Benchmark for altaite (PbTe)

Density
- calculated, HSE06: 8.032 g/cm³
- calculated, rVV10: 7.746 g/cm³
- calculated, r2SCAN: 7.965 g/cm³
- calculated, rev-vdW-DF2: 8.03 g/cm³
- calculated, vdW-DF-cx: 8.23 g/cm³
- calculated, HSE06+D3: 8.52 g/cm³
- calculated, PBEsol: 8.318 g/cm³
- calculated, HSEsol: 8.32 g/cm³
- calculated, r2SCAN+rVV10: 8.13 g/cm³
- calculated, LAK: 7.35 g/cm³
- calculated, PBE: 7.851 g/cm³
- calculated, LDA: 8.524 g/cm³
- calculated, optB86b-vdW: 8.08 g/cm³
- expt.: 8.16 g/cm³ (given as specific gravity)
- expt.: 8.164 g/cm³ (rock salt)
- expt.: 8242 kg/m³, or 8.242 g/cm³ (cubic, 300 K)

Entropy at 300 K
- calculated, LDA: 106.6 J/(K mol PbTe)
- calculated, PET-OMAD-S (machine-learned potential): 111 J/(K mol PbTe)
- calculated, PBEsol: 109 J/(K mol PbTe)
- calculated, PBE: 112.9 J/(K mol PbTe)
- expt.: 110 J/(mol K) (standard entropy, 298 K)
- expt.: 26.26 cal/(mol K) (standard entropy, altaite, 298.15 K)
- expt.: 27.6 cal/(mol K) (standard entropy, single crystal, 298 K)

Static dielectric constant
- calculated, r2SCAN: 252.4
- calculated, PBEsol: 192.9
- calculated, revPBE+D3: 147
- calculated, HSEsol: 438
- calculated, r2SCAN+rVV10: 275
- calculated, HSE06+D3: 180
- calculated, r2SCAN+D4: 432
- calculated, LDA: 193
- calculated, PBE+D3: 171
- calculated, r2SCAN and r2SCAN+rVV10: 275
- calculated, r2SCAN+D3: 320
- calculated, PBE: 521
- expt.: 428 (298 K)
- expt.: 400
- expt.: 425 (rock-salt)

Volume
- calculated, RPBE: 36.63 Å³/atom
- calculated, r2SCAN+D4: 34.47 Å³/atom
- calculated, PBEsol: 33.42 Å³/atom
- calculated, rSCAN: 34.84 Å³/atom
- calculated, PBE: 35.41 Å³/atom
- calculated, r2SCAN: 34.87 Å³/atom
- calculated, PET-OMat-S (machine-learned potential): 35.49 Å³/atom
- calculated, the RPA on the volume (on r2SCAN's orbitals): 34.06 Å³/atom
- calculated, PET-MAD-S 1.6 (machine-learned potential): 35.12 Å³/atom
- calculated, r2SCAN+D3: 34.22 Å³/atom
- calculated, PBE0: 34.57 Å³/atom
- calculated, OFR2: 33.65 Å³/atom
- calculated, HSE06: 34.61 Å³/atom
- calculated, LDA: 32.26 Å³/atom
- expt.: 33.90 Å³/atom (diffraction)
- expt.: 33.60 Å³/atom (diffraction)
- expt.: 33.61 Å³/atom (298 K, diffraction)

Young's modulus
- calculated, PBEsol: 68.18 GPa
- calculated, r2SCAN: 65.25 GPa
- calculated, PET-OMat-S (machine-learned potential): 45.8 GPa
- calculated, LAK: 56.1 GPa
- calculated, LDA: 74.48 GPa
- calculated, PBE: 59.89 GPa
- calculated, rev-vdW-DF2: 62.87 GPa
- calculated, MS2: 68.18 GPa
- calculated, PET-OMAD-S (machine-learned potential): 50.95 GPa
- calculated, PBE0: 66.6 GPa
- calculated, BEEF-vdW: 55.8 GPa
- calculated, revPBE+D3: 67.9 GPa
- calculated, HSE06: 66.5 GPa
- calculated, GFN1-xTB (tight binding): 127 GPa
- expt.: 56.9 GPa
- expt.: 58 GPa

C44
- calculated, PBE0: 15.8 GPa
- calculated, HSE06: 15.8 GPa
- calculated, optB86b-vdW: 13.8 GPa
- calculated, LAK: 14.9 GPa
- calculated, HSEsol: 16.4 GPa
- calculated, LDA: 16.03 GPa
- calculated, rVV10: 13.5 GPa
- calculated, BLYP: 14.2 GPa
- calculated, PBEsol: 14.91 GPa
- calculated, PBE: 14.2 GPa
- calculated, PET-OMat-S (machine-learned potential): 9.57 GPa
- calculated, PBE+D3: 14.1 GPa
- calculated, optB88-vdW: 13.12 GPa
- calculated, r2SCAN: 15.48 GPa
- expt.: 13.43 GPa (altaite, 298 K)

Lattice constant a
- calculated, r2SCAN: 6.536 Å
- calculated, revTPSS: 6.5 Å
- calculated, PBE: 6.567 Å
- calculated, optB86b-vdW: 6.505 Å
- calculated, LDA: 6.38 Å
- calculated, HSE06+D3: 6.394 Å
- calculated, vdW-DF3-opt2: 6.504 Å
- calculated, HSE06: 6.517 Å
- calculated, rVV10: 6.597 Å
- calculated, PBEsol: 6.442 Å
- calculated, r2SCANh: 6.523 Å
- calculated, PBE0: 6.515 Å
- calculated, B3LYP: 6.667 Å
- calculated, r2SCAN+rVV10: 6.492 Å
- expt.: 6.462 Å (298 K)
- expt.: 6.452 Å (300 K)
- expt.: 6.44 Å (NaCl type (B1))

Formation energy
- calculated, HSE06: -0.469 eV/atom
- calculated, RPBE: -0.432 eV/atom
- calculated, PBE0: -0.485 eV/atom
- calculated, PBE: -0.406 eV/atom
- calculated, SevenNet-0 (machine-learned potential): -0.437 eV/atom
- calculated, revTPSS: -0.377 eV/atom
- calculated, r2SCAN+rVV10: -0.489 eV/atom
- calculated, PBEsol: -0.375 eV/atom
- calculated, optB86b-vdW: -0.387 eV/atom
- calculated, r2SCAN: -0.504 eV/atom
- calculated, LDA: -0.371 eV/atom
- calculated, r2SCAN+D4: -0.5 eV/atom
- calculated, OFR2: -0.458 eV/atom
- calculated, optB88-vdW: -0.447 eV/atom
- expt.: -70.8 kJ/mol, or -0.36688 eV/atom (formation enthalpy, altaite, 298.15 K)
- expt.: -68.6 kJ/mol, or -0.355 eV/atom (formation enthalpy, altaite, 298.15 K)
- expt.: -70.7 kJ/mol, or -0.366 eV/atom (formation enthalpy, 298 K)
- expt.: -73.2 kJ/mol, or -0.379 eV/atom (formation enthalpy, B1, 298 K)

C11
- calculated, SevenNet-0 (machine-learned potential): 97.86 GPa
- calculated, PET-OMAD-S (machine-learned potential): 114.9 GPa
- calculated, optB88-vdW: 113 GPa
- calculated, B3LYP: 91.7 GPa
- calculated, PET-OMat-S (machine-learned potential): 90.25 GPa
- calculated, PBE: 104.8 GPa
- calculated, SCAN: 114 GPa
- calculated, HSE06: 116 GPa
- calculated, PBE0: 116 GPa
- calculated, PET-MAD-S 1.6 (machine-learned potential): 104.4 GPa
- calculated, LDA: 138.5 GPa
- calculated, SevenNet-l3i5 (machine-learned potential): 99.42 GPa
- calculated, PBEsol: 126.3 GPa
- calculated, r2SCAN: 115.6 GPa
- expt.: 108 GPa (NaCl structure, single crystal, 298 K, ultrasonic)
- expt.: 107.2 GPa (302 K, ultrasonic pulse-echo)

C12
- calculated, SevenNet-0 (machine-learned potential): 7.41 GPa
- calculated, rSCAN: 5.94 GPa
- calculated, MS2: 2.89 GPa
- calculated, PBE: 5.6 GPa
- calculated, PBEsol: 4.38 GPa
- calculated, vdW-DF3-opt2: 3.7 GPa
- calculated, r2SCAN: 6.41 GPa
- calculated, LDA: 4.22 GPa
- calculated, r2SCAN+D4: 1.7 GPa
- calculated, PBE0: 5.7 GPa
- calculated, vdW-DF2: 6.9 GPa
- calculated, SevenNet-l3i5 (machine-learned potential): 9.11 GPa
- calculated, BLYP: 7.5 GPa
- calculated, HSE06: 5.3 GPa
- expt.: 7 GPa (single crystal, 300 K)
- expt.: 7.7 GPa (300 K)